DFT results

PBEsol run on orthorhombic TiIrPtAu in Pmmm finished: bulk modulus = 256 GPa
PBEsol run on rhombohedral CaAg2Ge in R-3m finished: bulk modulus = 43 GPa
r²SCAN run on antifluorite Mg2Ge in Fm-3m finished: bulk modulus = 57 GPa; vs experiment: bulk modulus 54.6 GPa (single crystal, from measured single-crystal elastic constants)
r2SCAN+U run on triclinic Fe3(AsO4)2(O2)4 in P1 finished: bulk modulus = 42 GPa
r²SCAN run on VB2 in I41/amd finished: bulk modulus = 300 GPa; vs experiment: VB2 (P6/mmm): bulk modulus 322 GPa
PBEsol run on hexagonal Ta4GaZnC2 in P-6m2 finished: bulk modulus = 201 GPa
r²SCAN run on AgZnF6 in P-31c finished: bulk modulus = 43 GPa
MACE-MPA-0 (machine-learned potential) run on rhombohedral Sc2InS in R3m finished: bulk modulus = 67 GPa
r²SCAN run on orthorhombic BeSnN2 in Pna21 finished: bulk modulus = 169 GPa
r2SCAN+rVV10 run on tetragonal K3AgSn3Se8 in P4/nbm finished: bulk modulus = 22 GPa
r²SCAN run on CsCl-type CsF in Pm-3m finished: bulk modulus = 31 GPa; vs experiment: CsF (rock-salt, Fm-3m): bulk modulus 23.5 GPa
r²SCAN run on monoclinic Cs2LaReN4 in P21 finished: bulk modulus = 41 GPa
rVV10 run on LaPtI in P-3m1 finished: bulk modulus = 33 GPa
r2SCAN+rVV10 run on monoclinic YSbSe3 in P21/m finished: bulk modulus = 32 GPa
r²SCAN run on tetragonal Y2IrCu3Ge4 in P-4m2 finished: bulk modulus = 121 GPa
r²SCAN run on tetragonal ScMg2ZrAg2Au2 in P-4m2 finished: bulk modulus = 102 GPa